DFT results

| Crystal | Symmetry | System | Functional | Remark | Result | experimental value |
|---|---|---|---|---|---|---|
| Ni2PdBi4 | C2/m | - | r²SCAN | - | Ni 3d PDOS at E_F (states/eV/Ni atom) 0.40; Pd 4d PDOS at E_F (states/eV/Pd atom) 0.27; Bi 6s PDOS at E_F (states/eV/Bi atom) 0.039; Bi 6p PDOS at E_F (states/eV/Bi atom) 0.42 | - |
| olivine MgNiSiO4 | - | - | r2SCAN+U | - | r.m.s. amplitude of vibration of magnesium parallel to the a axis at 298 K 0.082 Å; rms displacement u_rms of Mg along [010] at T = 298 K 0.066 Å; rms displacement of Mg along c at 298 K 0.066 Å; r.m.s. amplitude of vibration of nickel parallel to the a axis at 298 K 0.062 Å; rms displacement u_rms of Ni along [010] at T = 298 K 0.067 Å; rms displacement of Ni along c at 298 K 0.066 Å | - |
| Ba6Pd2Ga | Fmmm, No. 69 | - | r2SCAN+rVV10 | - | energy per unit area required to peel a layer from the bulk 44.4 meV Å⁻²; E_exfoliation 233 meV atom⁻¹; N(E_F) of the monolayer 0.60 per eV per atom; single-layer work function Φ 2.89 eV; net magnetic moment of the monolayer 2.03 μB per formula unit | - |
| MgY2ScC | P4/mmm, No. 123 | - | GGA-PBEsol | - | lowest zone-centre optic mode frequency (negative when imaginary) 113.9 cm-1 | - |
| BaIn2P2 | P21/m, No. 11 | - | Boltzmann equation in the hybrid HSE06 | - | fractional contribution of the wave-like channel to κ_ph at T = 300 K (BTE, HSE06 force constants) 4.89 %; HSE06 Boltzmann-transport lattice thermal conductivity anisotropy (highest/lowest direction) at 300 K 3.10; HSE06 Boltzmann-transport lattice thermal conductivity κ_l along the poorest-conducting direction at 300 K 1.36 W m⁻¹ K⁻¹; HSE06-BTE average phonon linewidth normalized by frequency at 300 K 1.12 %; HSE06 lattice thermal conductivity κ_lat at 300 K, averaged over x, y and z 2.6 W m⁻¹ K⁻¹ | - |
| ZnS2 | Pa-3, No. 205 | using the r²SCAN-relaxed structure | QSGW with the vertex | - | calculated bandgap 2.9 eV | band gap 2.7 eV |
| InAlN2 | Pmc21, No. 26 | - | r²SCAN | - | maximum Pockels coefficient r_max 1.44 pm/V; maximum electro-optic figure of merit n³r 17.9 pm/V; max. EO figure of merit n³r/ε_r (ε_r parallel to the field) 1.63 pm/V | - |
| TiNiPt5 | P4/mmm, No. 123 | - | EAM (force field) | without LO-TO splitting | maximum zone-center phonon frequency (no LO-TO splitting) 249 cm-1 | - |
| alpha-Zr2O(PO4)2 | - | at a temperature of 600 K | r²SCAN | - | 50% quantile of the κ_L-weighted phonon frequency distribution 68 cm-1; 90% quantile of the κ_L-weighted phonon frequency distribution 223 cm-1 | - |
| HfPt8 | I4/mmm, No. 139 | - | GGA-PBEsol | - | lowest zone-centre optic mode frequency (negative when imaginary) 94.29 cm-1 | - |
| Y2AuGa | P21/m | - | r²SCAN | - | formation energy -0.8 eV/atom | - |
| LaScNi2P2 | P-3m1 | - | r²SCAN | - | electric field gradient V_zz at La -7.26 ×10²¹ V/m²; La-site field-gradient asymmetry parameter 0.00; absolute value of the nuclear quadrupole coupling constant of lanthanum 36.1 MHz; highest zero-field quadrupole resonance frequency of the La nuclei 7.74 MHz; electric field gradient V_zz at Sc -0.37 ×10²¹ V/m²; Sc-site field-gradient asymmetry parameter 0.00 | - |
| Nb2SiC | P63/mmc, No. 194 | - | r²SCAN | - | average QTAIM atomic volume of Nb 12.8 Å³; average QTAIM atomic volume of Si 18.5 Å³; average QTAIM atomic volume of C 11.5 Å³ | - |
| Sc4C3 | I-43d, No. 220 | n-type carriers | HSE06 with spin–orbit coupling | - | Seebeck coefficient S at T = 300 K and doping concentration 1e+18 cm⁻³ -487 uV/K; Seebeck coefficient S at T = 300 K and doping concentration 1e+19 cm⁻³ -293 uV/K; Seebeck coefficient S at T = 300 K and doping concentration 1e+20 cm⁻³ -128 uV/K; Seebeck coefficient S at T = 300 K and doping concentration 1e+21 cm⁻³ -56 uV/K | - |
| LaYAgAl | F-43m, No. 216 | - | r²SCAN | - | reflectivity (450 nm) 54 %; reflectivity (550 nm) 51 %; reflectivity (633 nm) 50 %; reflectivity (650 nm) 50 % | - |
| Li4CaBi2 | R-3m, No. 166 | - | r²SCAN | - | formation energy relative to the convex hull 9 meV atom⁻¹; atomization energy per atom 2.62 eV/atom; ρ 4.97 g/cm3; formation energy per atom including spin-orbit coupling -0.742 eV/atom | - |
| Sc3Ag3VTe8 | R-3m, No. 166 | - | PET-OMat-S (machine-learned potential) | - | volume 28 Å^3/atom | - |
| Hf5MnRu4 | P4/mmm, No. 123 | - | r²SCAN | - | average on-site plus induced spin moment μ_s per Mn 0.19 Bohr magnetons | - |
| Ac2NiScO6 | C2/m, No. 12 | - | r2SCAN+U | - | volume 13 Å^3/atom | - |
| Pt4Cu7 | P-1, No. 2 | - | r²SCAN | - | volume 13 Å^3/atom | - |
| Mo2Ni3Pt4 | C2/m, No. 12 | - | r²SCAN | - | n(Mo 4d) per atom summed over filled states 5.2; normalized first moment of the occupied Mo 4d projected density of states about E_F -3.39 eV; n(Ni 3d) per atom summed over filled states 8.8; normalized first moment of the occupied Ni 3d projected density of states about E_F -1.84 eV; n(Pt 5d) per atom summed over filled states 8.9; normalized first moment of the occupied Pt 5d projected density of states about E_F -4.25 eV | - |
| YPt2Cu | P4/mmm, No. 123 | neutral Y_Pt defect, supercell size: 32 atoms, reference: pure elements | GGA-PBEsol | - | defect formation enthalpy ΔH_f 2.4 eV | - |
| Ag2PdO2 | Immm, No. 71 | - | B3LYP | - | a 3.083 Å; unit-cell edge length b 4.467 Å; unit-cell parameter c 10.944 Å | a = 3.008, b = 4.555, c = 9.898 Å (diffraction, on the paper's own axes) |
| CaYFe2O6 | Pmn21, No. 31 | - | HSE | - | calculated minimum direct energy gap 1.43 eV | - |
| Zn4SeS3 | R3m | electrons | r2SCAN with spin–orbit coupling | - | Seebeck coefficient S at T = 900 K and doping concentration 1e+18 cm⁻³ -422 uV/K; Seebeck coefficient S at T = 900 K and doping concentration 1e+19 cm⁻³ -231 uV/K; Seebeck coefficient S at T = 900 K and doping concentration 1e+20 cm⁻³ -84 uV/K | - |
| TiGeO4 | Cmmm, No. 65 | v_O defect, Wyckoff site 4h, x = 0.2, y = 0, z = 0.5, growth conditions giving the lowest defect formation energy | r2SCAN with HSE06 band edges | further charges may be stable | formation energy with the Fermi level at midgap -0.28 eV | - |
| NaYUS4 | Imma, No. 74 | - | r2SCAN+rVV10 | - | electron DOS mass m_de 6.0 m0; N_c at 300 K 3.7e+20 cm⁻³; E(next same-spin CB) − E(lowest CB) 0.00 eV; valence-band hole effective mass 3.2 m0; m_h* (DOS) 4.3 m0; N_V (300 K) 2.3e+20 cm⁻³ | - |
| Y2Ru2Zn | Immm | - | WC | - | mean density of states in a window of roughly ±0.2 eV centred on E_F 0.834 states/eV per atom | - |
| CoAsO4 | I41md, No. 109 | - | r2SCANh | - | formation energy -1.3 eV/atom | - |
| Zr2BeB3 | P6/mmm | - | r²SCAN | - | formation energy -0.9 eV/atom | - |
| La2MoTe3O12 | Pnma, No. 62 | - | r²SCAN | - | absolute value of the nuclear quadrupole coupling constant of molybdenum 1.30 MHz; highest zero-field quadrupole resonance frequency of the Mo nuclei 0.389 MHz | - |
| LaF3 | P63cm, No. 185 | p-type conduction | HSE06 with spin–orbit coupling | - | Seebeck coefficient S at T = 900 K and doping concentration 1e+18 cm⁻³ 804 uV/K; Seebeck coefficient S at T = 900 K and doping concentration 1e+19 cm⁻³ 605 uV/K; Seebeck coefficient S at T = 900 K and doping concentration 1e+20 cm⁻³ 408 uV/K; Seebeck coefficient S at T = 900 K and doping concentration 1e+21 cm⁻³ 219 uV/K | - |